Simulation summary

SrMg14NiO16 (space group P4/mmm); r2SCAN+U; volume per atom: 9.9 Å3/atom
Fe4CoPd2Ni (space group I4/mmm), +2.4% biaxial strain in the (001) plane; DFT (LDA); volume per atom: 11.8 Å3/atom
InB7P6As2 (space group P3m1); DFT (r2SCAN); volume per atom: 13.8 Å3/atom
Na2Li8U11W2O44 (space group P-1); DFT (r2SCAN); volume per atom: 13.3 Å3/atom
SnSi5 (space group P-3m1); DFT (LDA); volume per atom: 21.3 Å3/atom
IrCu2Zn (space group P4/mmm); DFT (r2SCAN); volume per atom: 12.6 Å3/atom
Na2CaBr4 (space group I4/mmm); DFT (PBEsol); volume per atom: 33.6 Å3/atom
BeCrO3 (space group Pmn2_1); DFT (r2SCAN); volume per atom: 8.4 Å3/atom
Sc3Te2S2 (space group C2/m); DFT (PBEsol); volume per atom: 22.7 Å3/atom
SrPd2Sn2 (space group I4/mmm); DFT (r2SCAN); volume per atom: 23.9 Å3/atom
Ag3In2(PO4)3 (space group Ia-3d); hybrid DFT (HSE06); volume per atom: 12.1 Å3/atom
Na3LiNiSeO6 (space group C2); r2SCAN+U; volume per atom: 10.1 Å3/atom
GaAl2N2P (space group P3m1), -0.75% uniaxial strain along [11-20]; SevenNet-l3i5 (machine-learned potential); volume per atom: 13.6 Å3/atom
AsSe2 (space group C2/m); r2SCAN+D4; volume per atom: 24.1 Å3/atom
RbTiO(NO3)3 (space group P2_1); r2SCAN+rVV10; volume per atom: 14.3 Å3/atom
Li2MgPd4Si (space group R-3m); DFT (r2SCAN); volume per atom: 13.6 Å3/atom
Mo2GeAs (space group P-6m2); DFT (r2SCAN); volume per atom: 16.0 Å3/atom
MoCr5AlGa (space group Pmm2), -1.2% biaxial strain in the (001) plane; DFT (PBEsol); volume per atom: 12.1 Å3/atom
La3Zr2N4 (space group P-3m1); DFT (r2SCAN); volume per atom: 17.3 Å3/atom
Sr2NiAgAs2 (space group P-6m2); DFT (r2SCAN); volume per atom: 23.4 Å3/atom
Zr3FePd12 (space group P4/mmm); DFT (r2SCAN); volume per atom: 15.6 Å3/atom
C18H18N4O6 (space group P1); r2SCAN+rVV10; volume per atom: 9.1 Å3/atom [lab value: volume = 9.54 Å³/atom (120 K, diffraction)]
FeReBr7 (space group Pc); r2SCAN+U+rVV10; volume per atom: 29.9 Å3/atom
Hf3Mn7Fe2 (space group R-3m); DFT (r2SCAN); volume per atom: 14.8 Å3/atom